crystal  space group  system  theory  result  experiment
TlMgAlCl6  P312  -  r²SCAN  lowest zone-centre optic mode frequency (negative when imaginary) 43.90 cm-1; orientationally averaged electronic relative permittivity εr,∞ 2.896; mean long-wavelength refractive index 1.702; signed birefringence (nε − nω) 0.020  -
KNaCdSnS4  I-4  -  GGA-PBEsol  lowest zone-centre optic mode frequency (negative when imaginary) 68.99 cm-1; orientationally averaged electronic relative permittivity εr,∞ 4.833; mean long-wavelength refractive index 2.198  -
Mg2LaZn2  I4/mmm  -  GGA-PBEsol  lowest zone-centre optic mode frequency (negative when imaginary) 95.30 cm-1  -
InScAl6N8  P3m1  -  PET-MAD-S 1.6 (machine-learned potential)  lowest zone-centre optic mode frequency (negative when imaginary) 56.95 cm-1; Tr(κL)/3 at 300 K 66.33 W m⁻¹ K⁻¹; phonon thermal conductivity κph in the plane normal to c at 300 K 92.02 W m⁻¹ K⁻¹; c-axis lattice thermal conductivity at 300 K 14.94 W m⁻¹ K⁻¹; average κL at 300 K (isotopically pure) 66.46 W m⁻¹ K⁻¹  -
CaAg2  Imma  -3% equibiaxial strain in (010)  GGA-PBEsol  lowest zone-centre optic mode frequency (negative when imaginary) 46.60 cm-1  -
α-CF4  -  pressure: 2 GPa  PET-OMAD-S+D3(BJ) (machine-learned potential)  lowest zone-centre optic mode frequency (negative when imaginary) 52.13 cm-1  -
InSbV2O8  P2  -  HSE06  lowest zone-centre optic mode frequency (negative when imaginary) 26.94 cm-1  -
Cd2Hg2ZnTe5  Imm2  -  PET-OMat-S (machine-learned potential)  lowest zone-centre optic mode frequency (negative when imaginary) 22.52 cm-1; Tr(κL)/3 at 300 K 1.351 W m⁻¹ K⁻¹; average κL at 300 K (isotopically pure) 1.359 W m⁻¹ K⁻¹  -
Sr2PtH4  I4/mmm  +2% (001) biaxial strain, out-of-plane dimension fixed  optB88-vdW  lowest zone-centre optic mode frequency (negative when imaginary) 77.81 cm-1  -
MgTe  R-3m  +0.5% equibiaxial strain in (0001)  rev-vdW-DF2  lowest zone-centre optic mode frequency (negative when imaginary) 59.82 cm-1  -
ScPo  P6_3/mmc  -  PET-MAD-S 1.6 (machine-learned potential)  lowest zone-centre optic mode frequency (negative when imaginary) 87.40 cm-1  -
HfTi2C2  R-3m  -  GGA-PBEsol  lowest zone-centre optic mode frequency (negative when imaginary) 174.4 cm-1  -
TaW2Mo  Immm  pressure: 8 GPa  HISS  lowest zone-centre optic mode frequency (negative when imaginary) 167.0 cm-1  -
TiPS  Immm  -  GGA-PBEsol  lowest zone-centre optic mode frequency (negative when imaginary) 174.2 cm-1  -
vacancy-ordered double perovskite Rb2SnCl6  -  -1% [001] uniaxial strain  r²SCAN  lowest zone-centre optic mode frequency (negative when imaginary) 27.28 cm-1; orientationally averaged electronic relative permittivity εr,∞ 2.745; mean long-wavelength refractive index 1.657; signed birefringence (nε − nω) 0.000  unstrained Rb2SnCl6 (Fm-3m): refractive index 1.658 (at 589 nm)
TiIrCo4  F-43m  -  MACE-MPA-0 (machine-learned potential)  lowest zone-centre optic mode frequency (negative when imaginary) 81.64 cm-1  -
V6In2N  Fm-3m  -  PET-OMAD-S (machine-learned potential)  lowest zone-centre optic mode frequency (negative when imaginary) 106.0 cm-1  -
Li2O  Fm-3m  -  GGA-PBEsol  lowest zone-centre optic mode frequency (negative when imaginary) 450.6 cm-1; Tr(κL)/3 at 300 K 20.76 W m⁻¹ K⁻¹; average κL at 300 K (isotopically pure) 21.45 W m⁻¹ K⁻¹  -
ordered Sn0.125Ge0.625Si0.25  Cmm2  -  r²SCAN  lowest zone-centre optic mode frequency (negative when imaginary) 73.31 cm-1  -
Pt2Cu5Ni  I4/mmm  -2% biaxial strain in the (100) plane  PET-OMAD-S (machine-learned potential)  lowest zone-centre optic mode frequency (negative when imaginary) 57.41 cm-1  -
cubic CdO2  Pa-3  -2.4% equibiaxial strain in (110)  r²SCAN  lowest zone-centre optic mode frequency (negative when imaginary) 74.88 cm-1; orientationally averaged electronic relative permittivity εr,∞ 3.895; mean long-wavelength refractive index 1.974  -
AuSbSe2  R-3m  -  GGA-PBEsol  lowest zone-centre optic mode frequency (negative when imaginary) 78.31 cm-1  -
YScIn2N4  P4/mmm  -  HSE06  lowest zone-centre optic mode frequency (negative when imaginary) 51.24 cm-1  -
NaMg2AlS4  I-42m  -  r²SCAN+D3(BJ)  lowest zone-centre optic mode frequency (negative when imaginary) 115.6 cm-1; orientationally averaged electronic relative permittivity εr,∞ 3.761; mean long-wavelength refractive index 1.939; signed birefringence (nε − nω) 0.014  -
Cd5STe4  Imm2  -  GGA-PBEsol  lowest zone-centre optic mode frequency (negative when imaginary) 29.51 cm-1; Tr(κL)/3 at 300 K 3.524 W m⁻¹ K⁻¹; average κL at 300 K (isotopically pure) 3.558 W m⁻¹ K⁻¹  -
PdSn2  Fm-3m  -  HSE06  lowest zone-centre optic mode frequency (negative when imaginary) 129.5 cm-1  -
WCu2Ni  P4/mmm  -  GGA-PBEsol  lowest zone-centre optic mode frequency (negative when imaginary) 77.34 cm-1  -
LaTaNbAu2  I-4m2  -  PET-OMAD-S (machine-learned potential)  lowest zone-centre optic mode frequency (negative when imaginary) 40.25 cm-1  -
La2PSb  P4/mmm  on the lattice of La2AsSb  GGA-PBEsol  lowest zone-centre optic mode frequency (negative when imaginary) 61.68 cm-1  -
Hf2RuPd  Fm-3m  -  r²SCAN  lowest zone-centre optic mode frequency (negative when imaginary) 112.9 cm-1  -
scheelite-type YVO4  -  -  r²SCAN  lowest zone-centre optic mode frequency (negative when imaginary) 151.9 cm-1; Tr(κL)/3 at 300 K 7.449 W m⁻¹ K⁻¹; phonon thermal conductivity κph in the plane normal to c at 300 K 7.925 W m⁻¹ K⁻¹; c-axis lattice thermal conductivity at 300 K 6.496 W m⁻¹ K⁻¹; average κL at 300 K (isotopically pure) 7.452 W m⁻¹ K⁻¹  YVO4 (I41/amd): thermal conductivity 7 W/(m K) (single crystal, along a, undoped, approximate literature average), thermal conductivity 8.9 W/(m K) (in the basal plane, 295 K, quasi-one-dimensional flash method), thermal conductivity 9.5 W/(m K) (single crystal, along c, undoped, approximate literature average)
Ta2W  P4/nmm  -  EAM (force field)  lowest zone-centre optic mode frequency (negative when imaginary) 77.85 cm-1  -